formula; space group; case; functional; remark; result; measured
CdBr2; R-3m, rhombohedral; -; HSE06+D3; -; "calculated minimum vertical gap between the valence and conduction bands 1.61 eV; mass density 4.61 g/cm³"; CdBr2 (C19, R-3m): density 5.192 g/cm³
GeClF; P2_12_12_1, orthorhombic; -; r2SCAN+rVV10; -; atomic volume 20.8 A^3/atom; -
rock-salt AgBr; Fm-3m; -; GW (G₀W₀@PBE); -; calculated lowest direct bandgap 3.824 eV; AgBr (phase not stated): smallest direct gap 4.44 eV (4.2 K, exciton peak plus binding energy, optical absorption)
InAlP2; P-4m2; on the lattice of GaAlP2; GLLB-SC; -; electron effective mass 0.34 m0; -
TaO(AsO4); P4/n, tetragonal; -; r²SCAN; -; ε_s 14.5; -
NdPtSb; P6_3mc, hexagonal; -; r2SCAN+rVV10; -; "mass density 10.63 g/cm³; E_compound − E_competing phases 26 meV/atom; density of states at the Fermi level 0.24 per eV per atom"; -
HgI4; C2/c, monoclinic; spin-unpolarized; r2SCAN+rVV10; -; heat of formation -0.13 eV/atom; -
Na2MgSiS4; I-42m, tetragonal; -; r²SCAN; -; heat of formation -1.27 eV/atom; -
TaTiC2; P4/mmm, tetragonal; 1/1 superlattice; r²SCAN; -; "phonon-limited basal-plane resistivity at 300 K 15.92 micro-ohm cm; c-axis electron-phonon resistivity at 300 K 14.26 micro-ohm cm; total EPC strength λ 0.530; electron mean free path λ (300 K) 6.423 nm"; -
ordered ZnS0.5Se0.5; P3m1, trigonal; (0001) in-plane biaxial strain of -0.5%; GGA-PBEsol; -; B_0 74 GPa; -
marcasite-type FeP2; Pnnm; -; GGA-PBE; doubtful; direction-averaged hole mass m_h (harmonic mean) 3.237 m0; -
GaAl3O6; R-3; -; HSE; -; calculated minimum vertical gap between the valence and conduction bands 6.94 eV; GaAl3O6 (alloy, R-3c): band gap 7.88 eV (film, XPS energy-loss onset)
ordered Ba0.5Sr0.5S; R-3m, rhombohedral; -; HSE; -; calculated band-gap energy 3.21 eV; -
NbRe; Cmme; -; GGA-PBEsol; -; electron-phonon resistivity at 300 K 29.0 micro-ohm cm; -
CsCrF3; P3121; -; r2SCAN+U; -; atomic volume 16.6 A^3/atom; -
Rb2KO(NO2); I4cm; -; r²SCAN; -; calculated minimum vertical gap between the valence and conduction bands 0.27 eV; -